Ni$_{2}$Pd$_{7}$Te (nickel palladium telluride) (C2/m), double counting: fixed, bands: pbesol, kelvin: 600
functional: PBEsol+DMFT at 600 K with a fixed double counting, paramagnetic
paramagnetic DMFT band gap: 0.0 eV
ratio of the DMFT effective mass to the band mass: 1.87
Sommerfeld constant per formula unit calculated within DMFT: 75.5 mJ/(mol K²)
maximum single-axis long-lived local moment of the paramagnetic phase from DMFT: 0.68 μ_B
largest instantaneous local magnetic moment along one axis from DMFT: 1.07 μ_B

AcMnGa3 (Pm-3m), double counting: fixed, bands: pbesol, kelvin: 600
functional: PBEsol+DMFT at 600 K with a fixed double counting, paramagnetic
paramagnetic DMFT band gap: 0.0 eV
ratio of the DMFT effective mass to the band mass: 1.47
Sommerfeld constant per formula unit calculated within DMFT: 7.2 mJ/(mol K²)
maximum single-axis long-lived local moment of the paramagnetic phase from DMFT: 0.65 μ_B
largest instantaneous local magnetic moment along one axis from DMFT: 2.15 μ_B

CsSmMnSe$_{3}$ (cesium samarium manganese selenide) (Cmcm), double counting: following, bands: r2scan, kelvin: 600
functional: r²SCAN+DMFT at 600 K with no U on the anions, paramagnetic
remark: 4f levels left out; 4f moments left out
paramagnetic DMFT band gap: 2.19 eV
maximum single-axis long-lived local moment of the paramagnetic phase from DMFT: 4.68 μ_B
largest instantaneous local magnetic moment along one axis from DMFT: 4.72 μ_B

Fe$_{2}$Co$_{3}$Si (iron cobalt silicide) (P$\bar{3}$m1), double counting: fixed, bands: r2scan, kelvin: 600
functional: r²SCAN+DMFT at 600 K with a fixed double counting, paramagnetic
paramagnetic DMFT band gap: 0.0 eV
maximum single-axis long-lived local moment of the paramagnetic phase from DMFT: 2.48 μ_B
largest instantaneous local magnetic moment along one axis from DMFT: 2.71 μ_B

Ti$_{3}$VC$_{4}$ (titanium vanadium carbide) (Pm$\bar{3}$m)
functional: PBEsol+DMFT at 600 K with a fixed double counting, paramagnetic
paramagnetic DMFT band gap: 0.0 eV
ratio of the DMFT effective mass to the band mass: 1.10
Sommerfeld constant per formula unit calculated within DMFT: 6.3 mJ/(mol K²)
instantaneous on-site magnetic moment m$_{inst}$ (DMFT): 1.713 μ_B
DMFT persistent local moment: 0.10 μ_B

SrFe$_{2}$Si$_{2}$ (strontium iron silicide) (I4/mmm), double counting: fixed, bands: r2scan, kelvin: 600
functional: r²SCAN+DMFT at 600 K with a fixed double counting, paramagnetic
paramagnetic DMFT band gap: 0.0 eV
ratio of the DMFT effective mass to the band mass: 1.39
Sommerfeld constant per formula unit calculated within DMFT: 10.2 mJ/(mol K²)
maximum single-axis long-lived local moment of the paramagnetic phase from DMFT: 0.29 μ_B
largest instantaneous local magnetic moment along one axis from DMFT: 1.66 μ_B

MgVO$_{3}$ (magnesium vanadium oxide) (Cmcm), double counting: following, bands: r2scan, kelvin: 600
functional: r²SCAN+DMFT at 600 K with no U on the anions, paramagnetic
paramagnetic DMFT band gap: 1.6 eV
maximum single-axis long-lived local moment of the paramagnetic phase from DMFT: 1.00 μ_B
largest instantaneous local magnetic moment along one axis from DMFT: 1.64 μ_B

Ca-Ni-Cu compound Ca$_{2}$Ni$_{5}$Cu$_{12}$ (R$\bar{3}$m)
functional: r²SCAN+DMFT at 600 K with a fixed double counting, paramagnetic
paramagnetic DMFT band gap: 0.0 eV
ratio of the DMFT effective mass to the band mass: 1.28
Sommerfeld constant per formula unit calculated within DMFT: 23.3 mJ/(mol K²)
largest instantaneous local magnetic moment along one axis from DMFT: 0.94 μ_B
maximum single-axis long-lived local moment of the paramagnetic phase from DMFT: 0.12 μ_B

Ti-Pd-Au-In compound TiPdAuIn (F$\bar{4}$3m), double counting: fixed, bands: r2scan, kelvin: 600
functional: r²SCAN+DMFT at 600 K with a fixed double counting, paramagnetic
paramagnetic DMFT band gap: 0.0 eV
ratio of the DMFT effective mass to the band mass: 1.22
Sommerfeld constant per formula unit calculated within DMFT: 5.7 mJ/(mol K²)
maximum single-axis long-lived local moment of the paramagnetic phase from DMFT: 0.21 μ_B
largest instantaneous local magnetic moment along one axis from DMFT: 1.61 μ_B

Fe$_{2}$AlB$_{2}$ MAB phase, u: 6.5, double counting: fixed, bands: r2scan, kelvin: 600
functional: r²SCAN+DMFT at 600 K with U = 6.5 eV and a fixed double counting, paramagnetic
paramagnetic DMFT band gap: 0.0 eV
maximum single-axis long-lived local moment of the paramagnetic phase from DMFT: 0.60 μ_B
largest instantaneous local magnetic moment along one axis from DMFT: 1.73 μ_B
measured: Fe2AlB2 (Cmmm): band gap 0 eV (metallic, no gap)

copper chromite (CuCr$_{2}$O$_{4}$) (I4$_{1}$/amd), double counting: fixed, bands: pbesol, kelvin: 600
functional: PBEsol+DMFT at 600 K with a fixed double counting, paramagnetic
remark: perhaps too narrow
paramagnetic DMFT band gap: 0.9 eV

Nb-Mn compound Nb$_{2}$Mn (I4/mmm), double counting: fixed, bands: r2scan, kelvin: 600
functional: r²SCAN+DMFT at 600 K with a fixed double counting, paramagnetic
paramagnetic DMFT band gap: 0.0 eV
ratio of the DMFT effective mass to the band mass: 1.10
Sommerfeld constant per formula unit calculated within DMFT: 4.0 mJ/(mol K²)
maximum single-axis long-lived local moment of the paramagnetic phase from DMFT: 0.10 μ_B
largest instantaneous local magnetic moment along one axis from DMFT: 1.78 μ_B